r²SCAN predicts that AgBS₂ (space group No. 4) has a bulk over shear modulus of 2.71, a longitudinal sound speed of 3.65 km/s, a transverse sound speed of 1.82 km/s, a mean sound speed of 2.04 km/s, a Debye temperature of 227 K and a minimum lattice thermal conductivity of 0.57 W/(m K).
HSE06 predicts that the (10-10) surface of CaPd2NiGa4 (space group R-3m) (6.0 Å film) has a density of states within about 0.2 eV of the Fermi level of 0.352 states/eV per atom.
r2SCAN+rVV10 predicts that CsCaIBr2 (space group I4/mcm) has an energy above hull of 4 meV/atom, a cohesive energy of 3.60 eV/atom, a density of 3.98 g/cm³ and a formation energy with spin-orbit coupling of -2.111 eV/atom.
r2SCAN+U predicts that TlCuO (thallium copper oxide) (space group No. 76) has a volume of 20.0 Å³ per atom.
r²SCAN gives the (001) surface of Sr2OTe (space group P4/nmm) a surface energy of 0.15 J/m².
HSE06 predicts that HfNbCrN₃ (hafnium niobium chromium nitride) (space group No. 12) (remark: not the ground state) has a theoretical band gap of 0.00 eV.
r2SCAN with the coupling to phonons predicts that Sc5Se6 (space group C2/m) has a Sommerfeld coefficient γ in r2SCAN, with any correction for spin-orbit coupling of 17.31 mJ/(mol K²).
r²SCAN gives MgP₆N₁₂H₄ (space group No. 64) a field gradient Vzz (Mg) of -0.63 ×10²¹ V/m², a field gradient's asymmetry (Mg) of 0.48, a quadrupole coupling size (Mg) of 3.05 MHz, a highest NQR line (Mg) of 0.879 MHz, a field gradient Vzz (H) of 3.29 ×10²¹ V/m² and a field gradient's asymmetry (H) of 0.18.
r2SCAN+rVV10 predicts that YPSe₃S (space group No. 2) has a theoretical least direct gap slope with log volume of 2.82 eV and a hydrostatic bulk modulus of 18.2 GPa.
r2SCAN+U predicts that NaBaCeCl₆ (sodium barium cerium chloride) (space group No. 163) has a net magnetic moment of 0.11 μB per atom.
r²SCAN predicts that Na₂ZrMo₃O₁₂ (sodium zirconium molybdenum oxide) (space group No. 15) has an electron mass (along c) of 2.2 m_e, an electron mass (normal to the bc plane) of 9.3 m_e and an electron mass (along b) of 20 m_e.
r²SCAN predicts that BaIrP₂O₈ (space group No. 12) has a bulk over shear modulus of 1.93, a longitudinal sound speed of 4.88 km/s, a transverse sound speed of 2.70 km/s, a mean sound speed of 3.01 km/s, a Debye temperature of 375 K and a minimum lattice thermal conductivity of 1.0 W/(m K).
r²SCAN predicts that ZrNiSi₃ (zirconium nickel silicide) (space group No. 65) has a volume of 14.9 Å³ per atom.
r²SCAN predicts that a (010)-oriented surface of Mn₅Fe₅Si₆ (manganese iron silicide) (space group No. 38) has a work function of 4.89 eV.
BEEF-vdW gives monoclinic WO₂ a volume of 11.4 Å³ per atom. Experimentally, it has a volume of 11.09 Å³/atom (diffraction).
r²SCAN predicts that a (001)-oriented surface of intermetallic HfMn₄Ni₁₅ (space group No. 123) has a surface energy of 2.39 J/m².
HSE06 gives Pb₂Sn₄STe₅ (space group No. 156) (uniaxial [112̄0] strain of -3%) a lattice constant a of 4.525 Å, a lattice constant c of 22.11 Å, a density of 6.816 g/cm³, a mean distance to the nearest neighbour of 2.995 Å, a shortest distance from S to its first shell of neighbours of 2.761 Å and a longest distance from S to its first shell of neighbours of 3.332 Å.
r2SCAN+D3 predicts that intermetallic GdPdBi (space group No. 216) has a formation energy of -1.03 eV per atom.
r²SCAN predicts that V₄MoSb₄ (vanadium molybdenum antimonide) (space group No. 87) has a density of 7.42 g/cm³.
r²SCAN predicts that intermetallic Mn₃Co₃Ga₂ (space group No. 47) has a field gradient Vzz (Ga) of 0.91 ×10²¹ V/m², a field gradient's asymmetry (Ga) of 0.27, a quadrupole coupling size (Ga) of 3.78 MHz and a highest NQR line (Ga) of 1.91 MHz.
r2SCAN with HSE06 band edges predicts that Sm vacancy in Sr2SmSbO6 (space group P21/c) (in the growth that favours it most) has a formation energy with Fermi level in mid gap of 0.80 eV.
revTPSS gives zincblende SiC an isotropic shear modulus of 187 GPa, an isotropic Young's modulus of 438 GPa, an isotropic Poisson's ratio of 0.171, an elastic constant C11 of 388 GPa, an elastic constant C12 of 139 GPa and an elastic constant C13 of 139 GPa. When SiC (F-43m) is measured, the shear modulus is 192 GPa (zinc blende (3C, beta), quoted earlier experiment), the Young's modulus is 440 GPa (polycrystal, CVD, over 99.99% dense), the Poisson's ratio is 0.14 (3C (β)), the C11 is 390 GPa (cubic) and the C12 is 142 GPa (β, single crystal, 298 K).
r²SCAN gives intermetallic TiNb₁₄Ir (space group No. 65) a states at the Fermi level of 1.16 per eV per atom.
PET-OMAD-S (machine-learned potential) predicts that NbN (space group Pm-3m) has a volume of 12.5 Å³ per atom. In experiments on NbN (Fm-3m), the volume is 10.50 Å³/atom (diffraction).